Computed values

| crystal | symmetry | case | method | remark | result | expt. |
|---|---|---|---|---|---|---|
| monoclinic Mg2Ca3As2S2 | C2/m, #12 | - | r2SCAN meta-GGA | - | calculated bandgap energy 1.3 eV | - |
| rhombohedral ZnNiLaSi | R3m, #160 | on the lattice of LaNiZnAl | DFT (PBEsol) | - | DOS within ~0.2 eV of EF 0.716 states/eV per atom; average vF 3.536 10⁵ m/s; isotropically averaged Drude plasma energy 3.975 eV; ħω_p,ab 4.145 eV; Drude ħω_p (c-axis component) 3.613 eV; direction-averaged ρλ 13.38 10⁻¹⁶ Ω m² | - |
| tetragonal NiFe2Si | P4/mmm, #123 | - | HSE06 hybrid DFT | - | calculated bandgap energy 0.0 eV | - |
| Pd3Sn on an AlN(0001) substrate | - | - | r2SCAN with HSE06 band edges | this method failed its lab check | electron injection barrier 2.56 eV; hole injection barrier 3.05 eV | - |
| trigonal Sn3S3Se2Te | P3m1, #156 | -0.8% biaxial strain in the (0001) plane | rev-vdW-DF2 | doubtful: the average over energy may be far from the value at the Fermi level itself, and can even change the other way | DOS within ~0.2 eV of EF 0.205 states/eV per atom | - |
| monoclinic WYN3 | C2/c, #15 | interstitial N | DD-RSH-CAM | further charges may be stable | transition level (+3/+1) above Ev 1.19 eV; transition level (+3/+1) below Ec 2.55 eV; donor level (+1/0) above Ev 1.82 eV; donor level (+1/0) below Ec 1.93 eV; acceptor level (0/-1) above Ev 2.12 eV; acceptor level (0/-1) below Ec 1.62 eV | - |
| NiW0.375Mo0.625O4 | P2/c, #13 | substitutionally disordered alloy | r2SCAN+U | - | mean absolute spin magnetic moment within Ni atomic spheres 1.69 Bohr magnetons | - |
| tetragonal Al5IrLa | P4/mmm, #123 | - | r2SCAN meta-GGA | - | calculated band gap with SOC 0.00 eV | - |
| monoclinic Li3AsSSe3 | Cm, #8 | - | PET-OMat-S (machine-learned potential) | - | formation energy -0.7 eV per atom | - |
| monoclinic Au2Pd4Ti | C2/m, #12 | - | r2SCAN meta-GGA | - | elastic tensor component C11 233 GPa; elastic tensor component C12 165 GPa; elastic tensor component C13 129 GPa; elastic tensor component C22 221 GPa; elastic tensor component C23 162 GPa; elastic tensor component C33 228 GPa | - |
| Sr4In2N | I41/amd | - | r2SCAN meta-GGA | - | a 5.247 angstrom; unit cell dimension c 30.66 angstrom; D_calc 4.675 g cm⁻³; average nearest-neighbor distance ⟨dNN⟩ 2.782 angstrom | a = 5.24, c = 30.67 Å (tetragonal), density = 4.69 g/cm³ (tetragonal, calculated from X-ray cell) |
| rhombohedral RbZn2BO3Br2 | R32, #155 | - | r2SCAN with spin–orbit coupling | - | band gap Eg including spin-orbit coupling (r2SCAN) 4.30 eV | optical gap = 5.79 eV (UV absorption edge) |
| hexagonal Rb2Te | P63/mmc, #194 | - | r2SCAN+rVV10 and r2SCAN | - | vibrational frequency with the highest IR intensity 59 cm-1; maximum IR mode intensity 69.0 km/mol; summed IR intensity ΣI_IR 188 km/mol; frequency of the highest polar LO mode 130 cm-1 | - |
| orthorhombic VTaB2 | Amm2, #38 | - | r2SCAN meta-GGA | - | bulk modulus K 291 GPa | - |
| Ba2YbPuO6 | C2/m | - | r2SCAN meta-GGA | - | first-neighbor distance r(Pu–O) 2.13 angstrom; first-neighbor distance r(Yb–O) 2.21 angstrom; first-neighbor distance r(Ba–O) 2.71 angstrom | - |
| triclinic CaMn2P4O14 | P1, #1 | - | r2SCAN+U | - | net magnetization 0.34 T | - |